DFT results

| compound | space group | functional | energy of Mn²⁺'s emission [eV] |
|---|---|---|---|
| monoclinic MgBe2F6 | C2 | a hybrid's calculation of manganese's light (HSE06 ΔSCF on r2SCAN+U's structure, scaled to measurement) | 2.5 |